VRuSrO₆ in No. 143 by r2SCAN => highest phonon frequency ω_max 764 1/cm, DOS-weighted average phonon frequency ω_av 365 1/cm, first-moment Debye temperature 701 K, largest gap in the vibrational density of states (VDOS) 33 1/cm, E_ZPE 68.0 meV per atom, constant-volume specific heat (Cv, 298 K) 0.504 J g⁻¹ K⁻¹
MoW₃NbC₅ in No. 156 by HSE06 => calculated bandgap energy 0.00 eV
CsMgRuCl6 in P312 by r²SCAN+rVV10 => average volume of cesium atoms by Bader partitioning 38.5 Å3, average volume of magnesium atoms by Bader partitioning 5.4 Å3, average volume of ruthenium atoms by Bader partitioning 13.4 Å3, average volume of chlorine atoms by Bader partitioning 30.2 Å3
Au₃Zr₄ in No. 139 by r2SCAN => average volume of zirconium atoms by Bader partitioning 17.4 Å3, average volume of gold atoms by Bader partitioning 23.7 Å3
Hf6CN2 in P-31m, (11-20) surface, 5.6 Å film by PBEsol => N(E) within ~0.2 eV of E_F 1.093 states/eV per atom
Ba₄SbP in No. 123 by r²SCAN+rVV10 => real relative permittivity (n² − k²) at 633 nm 6.4, imaginary part of the relative permittivity at 633 nm 4.0
MgSb₂O₆(101)/rhombohedral Al₂O₃(011̄2) interface by r²SCAN+rVV10 => work of separation 1.53 J/m², minimum interfacial distance 1.81 angstrom, interface dipole Δ 0.713 eV
Sn₂BaF₅I in No. 51, neutral V_{F} (site 2 of 3), 36-atom simulation cell, with respect to the elemental phases by PBEsol => E_form 4.99 eV
SnMg₂GeN₄ in No. 31, V_{Ge} by r²SCAN with HSE06 band edges => trap level E_t − E_v (+/0) 1.75 eV, donor ionization energy (+/0) 0.98 eV
Sr2Pd3GaSn4 in P-4m2 by r2SCAN => 400–700 nm absorption cross section per volume of a sphere in water in the small-particle limit 26 μm²/μm³, 700–1350 nm absorption cross section per volume of a sphere in water in the small-particle limit 5.9 μm²/μm³
V₃Mn₂Ca₃O₁₂ in No. 230 by r²SCAN+U => closest V–O contact distance 1.75 angstrom, closest Mn–O contact distance 2.14 angstrom, closest Ca–O contact distance 2.42 angstrom
Fe₆MnGe in No. 187, under uniaxial strain of +1.2% in the [112̄0] direction by PBEsol+DMFT => largest screened d-shell local moment in the paramagnetic phase 3.074 μ_B, instantaneous d-shell moment (maximum over sites) 3.362 μ_B
Ag2PtF6 in R-3 by r2SCAN => lattice parameter along the a axis 6.053 angstrom, lattice parameter c 12.07 angstrom, crystal density 6.824 g/cc, mean NN distance 2.057 angstrom, shortest Ag–neighbor distance in the first coordination shell 2.439 angstrom, distance from silver to the furthest atom in its first coordination sphere 2.629 angstrom
In₂Rh₄NiMg in No. 123 by r2SCAN => bare Drude plasma energy 4.01 eV, smallest eigenvalue of the unscreened plasma frequency tensor 3.78 eV, lowest plasmon excitation energy 13.64 eV, plasmonic figure of merit −ε′/ε″ at 633 nm 0.14, solar energy absorption of an opaque layer 40 %, visible light transmission (VLT) through a 10 nm film 22 %
zinc cobaltite in No. 227 by r²SCAN with spin–orbit coupling => spin-orbit-induced spin splitting in the valence band 0.00 meV, valence-band spin-splitting coefficient α 0.00 eV Å, conduction-band spin splitting 0.00 meV, CB spin-splitting coefficient α 0.00 eV Å
Al₂CoLa in No. 63 by r2SCAN => Al 3p PDOS per atom integrated over occupied states 2.1, band center ε_3p − E_F of occupied Al states -2.95 eV
ThBaBr₆ in No. 51, V_{Br}, 2f position, fractional coordinates 0.25, 0.5, 0.04 by r²SCAN+rVV10 with HSE06 band edges (remark: further charges may be stable) => unpaired-spin count for q = +1 0.00, unpaired-spin count for q = 0 1
OsYBaO₆ in No. 149 by r2SCAN => cell volume per atom 16.6 A^3/atom
C₁₆H₂₀N₁₀O₈Zn in No. 2 by r²SCAN+rVV10 => elastic modulus c24 -6.9 GPa, elastic modulus c25 -1.3 GPa, elastic modulus c26 -1.5 GPa, elastic modulus c34 -3.2 GPa, elastic modulus c35 -6.0 GPa, elastic modulus c36 -2.6 GPa
Sn₃Ni₁₂Fe in No. 123 by r2SCAN => Fermi-level DOS projected onto Fe 3d orbitals (per eV per Fe atom) 0.11, Fermi-level DOS projected onto Ni 3d orbitals (per eV per Ni atom) 0.52, Fermi-level DOS projected onto Sn 5s orbitals (per eV per Sn atom) 0.032, Fermi-level DOS projected onto Sn 5p orbitals (per eV per Sn atom) 0.13
Sc4As2SbSe in P2/m, +3.6% biaxial strain in the (001) plane by r2SCAN => distance from arsenic to the furthest atom in its first coordination sphere 2.805 angstrom, strain component in the direction normal to (001) -2.721 %
Nd₆Si₄S₁₇ in No. 2 by r²SCAN shifted to the HSE06 gap => n(589 nm) at 37° from the a axis 2.47, refractive index at 589 nm for light polarized at 43° to b 2.51, refractive index (589 nm, 30° from c) 2.54
Ni₅In in No. 189 by PBEsol+DMFT => largest screened d-shell local moment in the paramagnetic phase 0.239 μ_B, instantaneous d-shell moment (maximum over sites) 1.020 μ_B, quasi-particle mass in units of the bare band mass 2.041
OsRbF₆ in No. 166 by r2SCAN => calculated bandgap energy 2.28 eV
AuCrTe2 in R-3m by HSE06 => calculated direct gap E_g^dir 1.34 eV
Al₄Y₂Sr₆O₁₅ in No. 5, Al_{Y} by r²SCAN with HSE06 band edges (remark: further charges may be stable) => trap level E_t − E_v (0/2-) 5.38 eV, trap depth E_c − E_t (0/2-) 0.34 eV
In₅Hf₃ in No. 65 by r2SCAN => Fermi-level DOS projected onto Hf 5d orbitals (per eV per Hf atom) 0.79, Fermi-level DOS projected onto In 5s orbitals (per eV per In atom) 0.043, Fermi-level DOS projected onto In 5p orbitals (per eV per In atom) 0.14
In₂Na₂Se₃S in No. 5 by r²SCAN+rVV10 => calculated bandgap energy 2.02 eV; vs experimental value: NaInS0.5Se1.5 (alloy, R-3m): band gap 2.48 eV (optical reflectance)
PbSrLi₂Cl₆ in No. 146 by r²SCAN+rVV10 => energy above hull (E_hull) 47 meV per atom, cohesive energy per atom 3.74 eV/atom, crystal density 3.66 g/cc, SOC-corrected formation energy -2.090 eV/atom
SnLa₂Ca in No. 123 by r2SCAN => imaginary part of the interband dielectric function at 0.5 eV 55, imaginary part of the interband dielectric function at 0.75 eV 31, imaginary part of the interband dielectric function at 1 eV 29, imaginary part of the interband dielectric function at 1.25 eV 22, imaginary part of the interband dielectric function at 1.5 eV 21, imaginary part of the interband dielectric function at 2 eV 15
NbFePbSrO₆ in No. 216 by WC (remark: not the ground state; doubtful: it includes the strain energy of another functional's geometry) => ΔE_mix vs. Fm3̄m Sr₂FeNbO₆ and Fm3̄m Pb₂FeNbO₆ 29.29 meV per atom
SnIn₂CaTe₄ in No. 10 by r²SCAN+rVV10 => D(E_F) with spin-orbit interaction 0.48 per eV per atom